r2SCAN+rVV10 gives BaHgO2 (P63/mmc) a K0 of 55 GPa.
rev-vdW-DF2 gives an iron-for-tungsten substitution (site 1 of 4) in monoclinic W4SeTe7 (Pm) (1 in every 8 substituted) an a-axis length of 6.068 angstrom, a b-axis lattice constant of 3.526 angstrom, a c-axis lattice parameter of 13.94 angstrom, an average nearest-neighbor distance at the 6-coordinate dopant site of 2.612 angstrom and a volume change per atom of -0.065 %.
DFT-r2SCAN predicts that rhombohedral FeIrF6 (R-3) has a magnetic anisotropy field μ₀H_K calculated self-consistently with r²SCAN of 0.7 T, a self-consistent r2SCAN magnetic hardness parameter of 0.78, an upper bound on (BH)_max from self-consistent r2SCAN of 70 kJ/m³ and a magnetization μ_0M (r2SCAN) of 0.59 T.
In experiments on MnNi (L1_0, P4/mmm), the band gap is 0 eV (a metal, no gap). optB86b-vdW predicts that rhombohedral MnNi (R-3m) (remark: doubtful) has a theoretical E_gap of 0.00 eV.
DFT-HSE06 gives tetragonal Ca2LaF7 (I4/mmm) a theoretical E_gap of 8.11 eV.
r2SCAN+D4 predicts that monoclinic Sb2OSeS (C2/m) has a heat of formation of -0.68 eV/atom.
DFT-r2SCAN predicts that orthorhombic Ca2MgPd2 (Immm) has a density ρ of 4.65 g/cm3, a decomposition energy ΔEd (compound minus competing phases) of -24 meV/atom, an atomisation energy per atom of 3.47 eV/atom and a D(EF) of 0.41 per eV per atom.
DFT-r2SCAN predicts that Hf2TiIn4 (P4/mbm) has a cell volume per atom of 22.9 Å^3/atom.
As measured, AgC2N3 (Pnma) has a volume of 14.53 Å³/atom (diffraction). r2SCAN+rVV10 gives AgC2N3 (P3121) a cell volume per atom of 13.3 Å^3/atom.
DFT-r2SCAN gives orthorhombic LiGe2N3 (Cmc21) an effective mass of electrons of 0.32 m_e.
Experimentally, unstrained InGaO3 (β-Ga2O3 type, C2/m) has a band gap of 3.3 eV (approximate). HSE06+D3(BJ) gives InGaO3 (R-3) (+1.6% uniaxial strain along [0001]) a theoretical E_gap of 3.39 eV.
In the lab, CdCN2 (R-3m) shows a volume of 13.10 Å³/atom (diffraction). DFT-PBEsol gives CdCN2 (R-3m) a cell volume per atom of 13.1 Å^3/atom.
DFT-r2SCAN gives monoclinic AcBO3 (P21/m) a net spin moment of 0.00 Bohr magnetons per atom.
LDA force theorem, Monte Carlo predicts that rhombohedral KPdCrF6 (R-3m) (transition: Néel) has a T_N (magnetic force theorem) of 293 K.
HSE03 gives an atomically thin sheet of GaSbSTe2 (remark: doubtful) an electron affinity (EA) of 5.23 eV.
DFT-r2SCAN predicts that Y2PSe (P4/mmm) has a net spin moment of 0.00 Bohr magnetons per atom.
PBEsol, at 300 K with vibrations gives orthorhombic LaYRu4B4 (F222) a PBEsol volume at 300 K including vibrational effects of 14.53 Å^3/atom.
DFT-r2SCAN predicts that tetragonal Ag2CuIn (I-4m2) has a min. optical phonon freq. at Γ (imag. as negative) of 94.16 cm-1.
In experiments on GaP (F-43m), the bulk modulus is 89 GPa (cubic). DFT-PBEsol gives cubic gallium monophosphide a K0 of 85 GPa.
DFT-PBE predicts that orthorhombic Pd2GeSi (Pmc21) has a cell volume per atom of 15.8 Å^3/atom.
DFT-HSE06 gives tetragonal Be2AlF7 (P-4m2) a theoretical Eg^dir of 10.48 eV.
DFT-r2SCAN gives TcBe2 (P63/mmc) a density ρ of 6.65 g/cm3, an atomisation energy per atom of 5.04 eV/atom and a D(EF) of 0.39 per eV per atom.
Experiment gives BaMoO4 (I41/a) a volume of 16.67 Å³/atom (298 K, diffraction). DFT (LDA) predicts that scheelite-type BaMoO4 (I41/a) has a cell volume per atom of 15.7 Å^3/atom.
DFT-r2SCAN gives monoclinic CoSO4·H2O (C2/c) a net spin moment of 0.00 Bohr magnetons per atom.
When CaF2 (Fm-3m) is measured, the C44 is 33.9 GPa (293 K), the Poisson's ratio is 0.29 (fluorite), the longitudinal speed of sound is 6.68 km/s (fluorite), the transverse speed of sound is 3.62 km/s (fluorite, isotropic polycrystal average) and the Debye temperature is 470 K (calorimetric, Debye fit near T = 0.3 theta). DFT-PBEsol predicts that cubic calcium difluoride (Fm-3m) has an elastic stiffness constant C44 of 33.50 GPa, a ν_VRH of 0.293, a longitudinal acoustic velocity (polycrystalline average) of 6.651 km s⁻¹, a speed of sound (shear waves, polycrystal) of 3.601 km s⁻¹ and an elastic Debye temperature θD of 504.7 K.
DFT-r2SCAN gives Th2MnSi2 (P4/mbm) a maximum local magnetic moment of 4.07 μ_B, a saturation magnetization of 0.00 T, a spin polarization ratio at the Fermi energy (absolute value) of 0.0 % and an energy advantage of parallel spin alignment over the best alternative arrangement of -36 meV per magnetic atom.
r2SCAN+rVV10 predicts that monoclinic NbBr2F (C2/m) has a density ρ of 4.77 g/cm3 and an atomisation energy per atom of 4.41 eV/atom.
DD-r2SCANH with spin-orbit coupling gives trigonal caesium bismuth bromide a bandgap difference (lowest direct − fundamental, DD-r2SCANH) of 0.19 eV.
DFT-r2SCAN predicts that hexagonal EuAcBe2Si2 (P63/mmc) has an elastic shear modulus of 62.3 GPa and a modulus of elasticity in tension of 144 GPa.
vdW-DF-cx gives 3C-metallic silver a near-Fermi-level density of states (DOS, window half-width ≈ 0.4 eV) of 0.273 states/eV per atom.
In the lab, CaSi2 (P-3m1) shows a volume of 22.25 Å³/atom (diffraction). DFT-PBE gives tetragonal calcium disilicide a cell volume per atom of 20.8 Å^3/atom.
PBE+D3(BJ) predicts that an atomically thin sheet of Ce2TeI2 (180°-twisted bilayer, I-on-I stacking) has a near-Fermi-level density of states (DOS, window half-width ≈ 0.2 eV) of 2.596 states/eV per atom, a degree of spin polarisation around EF of 80.83 %, a largest local spin magnetic moment μ_spin of 1.035 μ_B and a binding energy per unit area between the two layers of 0.176 J/m2.